Simulation summary

Within r2SCAN+rVV10, CsCuScTe3 in P21/m is found to have an E_form of -1.0 eV/atom.
Within r2SCAN+rVV10, Ag3Bi3ZrSe8 in R-3m is found to have an E_form of -0.6 eV/atom.
Within DFT-LDA, ordered MgTaI0.5Br3.5 in Cm, no. 8 (remark: doubtful: it includes the strain energy of another functional's geometry) is found to have an E_form of -1.2 eV/atom.
ZnMg2N2 in I4/mmm, no. 139 was studied in r2SCAN+D3(BJ)-ATM, where its E_form equals -0.6 eV/atom.
C4H5O4NS in P-1, no. 2 was studied in r2SCAN+rVV10, where its E_form equals -0.5 eV/atom.
Within r2SCAN+rVV10, BiAuBa in P-6m2, no. 187 is found to have an E_form of -0.9 eV/atom.
Within MACE-MPA-0 (machine-learned potential), ZrSc2CdO in P4/mmm, no. 123 is found to have an E_form of -1.4 eV/atom.
Within r2SCAN meta-GGA, Ni2BiSr5O10 in I4/mmm, no. 139 is found to have an E_form of -2.2 eV/atom.
Within r2SCAN+rVV10, a random mixed crystal of W(S1−xSex)2 (x = 0.25) in P63/mmc, no. 194 is found to have an E_form of -0.8 eV/atom.
CO2 in Pnma was studied in rev-vdW-DF2, where its E_form equals -1.3 eV/atom.
Within r2SCAN+rVV10, BaAg2(CO3)2 in P-3 is found to have an E_form of -1.5 eV/atom.
Within HSE06 hybrid DFT, SnGaNi in F-43m, no. 216 (remark: doubtful: it includes the strain energy of another functional's geometry) is found to have an E_form of -0.3 eV/atom.
Within HSE06 hybrid DFT, Al3RuHf2 in P63/mmc, no. 194 (remark: doubtful: it includes the strain energy of another functional's geometry) is found to have an E_form of -0.7 eV/atom.
Within DFT (PBEsol), Cu2MgSiS2Se2 in C2, no. 5 is found to have an E_form of -0.6 eV/atom.
When FeTi (Pm-3m) is measured, the formation enthalpy is -45 kJ/mol (at 298 K, by solution calorimetry). Within DFT (PBEsol), FeTi in Pm-3m, no. 221 is found to have an E_form of -0.5 eV/atom.
C6H6BrN5 in P21, no. 4 was studied in r2SCAN+rVV10, where its E_form equals 0.0 eV/atom.
Within HSE06+D3, CuCdGaS3 in Cm is found to have an E_form of -0.7 eV/atom.
Within SevenNet-0 (machine-learned potential), GaNiPdZr in F-43m, no. 216 is found to have an E_form of -0.6 eV/atom.
Rh3In in I4/mmm was studied in PET-OMAD-S (machine-learned potential), where its E_form equals -0.2 eV/atom.
Experimentally, AuCu3 (phase not stated) has a formation enthalpy of -6.84 kcal/mol (298.15 K). Within LAK, AuCu3 in I4/mmm (remark: doubtful: it includes the strain energy of another functional's geometry) is found to have an E_form of 0.0 eV/atom.
ordered MgS0.25Se0.5Te0.25 in Pmm2, no. 25 was studied in MS0, where its E_form equals -1.3 eV/atom.
Zn2CaTeO6 in R3, no. 146 was studied in GAM (remark: doubtful: it includes the strain energy of another functional's geometry), where its E_form equals -1.5 eV/atom.
Al5W in P6322, no. 182 was studied in HSE06 hybrid DFT, where its E_form equals -0.2 eV/atom.
Within r2SCAN meta-GGA, Ru5VZr6 in Immm, no. 71 is found to have an E_form of -0.6 eV/atom.
Within r2SCAN+rVV10, Ni4La3 in Cmcm, no. 63 is found to have an E_form of -0.3 eV/atom.
Within r2SCAN meta-GGA, Pt3Fe2V in P4/mmm, no. 123 is found to have an E_form of -0.4 eV/atom.
CaLaFeO4 in I4mm was studied in HSE06 hybrid DFT, where its E_form equals -2.8 eV/atom.
Within PBEsol+D3(BJ), Al7P2As3Sb2 in R3m (remark: doubtful: it includes the strain energy of another functional's geometry) is found to have an E_form of -0.3 eV/atom.
Sn2Ta3Zr in Fmm2, no. 42 was studied in DFT (PBEsol), where its E_form equals 0.0 eV/atom.
RuMo2Ti2 in I4/mmm, no. 139 was studied in mBEEF, where its E_form equals -0.5 eV/atom.
Zn2Mg9Sr3 in Immm, no. 71 was studied in r2SCAN meta-GGA, where its E_form equals 0.0 eV/atom.
1T-VSe2 was studied in HSE06 hybrid DFT, where its E_form equals -0.9 eV/atom.